Calculated properties

Q: What does r2SCAN+U give for orthorhombic Sr4CoNbO8 [Cmmm]?
A: The mean electron mass is 0.63 m_e.

Q: What does DFT-PBEsol give for tetragonal LaTi2TaO8 [I-4m2]?
A: The mean electron mass is 1.06 m_e.

Q: What does DFT-r2SCAN give for tetragonal AgSO4 [I-4]?
A: The mean electron mass is 5.50 m_e.

Task: estimate the HSE12s result for a freestanding sheet of monoclinic HfSn2S4Se2 [C2/m] (1L nanosheet).
Answer: mean electron mass 0.60 m_e

Task: estimate the r2SCAN+U result for monoclinic Fe3(PO4)2·4H2O [P21/c].
Answer: mean electron mass 29.00 m_e

Task: estimate the MS-PBEl result for tetragonal Cs2TiWN4 [I-4] (remark: doubtful).
Answer: mean electron mass 0.39 m_e

Q: What does HLE17 give for 3R-MoSe2 (remark: doubtful)?
A: The mean electron mass is 0.76 m_e.
Experiment gives MoSe2 (1H monolayer, P63/mmc) an electron mass of 0.8 m_e (monolayer, temperature dependence of Shubnikov-de Haas oscillation amplitude).

Q: What does r2SCAN+rVV10 give for monoclinic C4H10HgS2 [C2/c]?
A: The mean electron mass is 3.30 m_e.

Task: estimate the DFT-PBEsol result for rhombohedral Na7TaO6 [R3].
Answer: mean electron mass 0.42 m_e

Q: What does DFT-r2SCAN give for trigonal HfSn2SSe5 [P3m1]?
A: The mean electron mass is 0.41 m_e.

Q: What does BLYP+U give for monoclinic SrHfV2O8 [C2/m]?
A: The mean electron mass is 1.20 m_e.

Q: What does DFT-r2SCAN give for monoclinic NaSb(SO4)2 [C2/m]?
A: The mean electron mass is 1.70 m_e.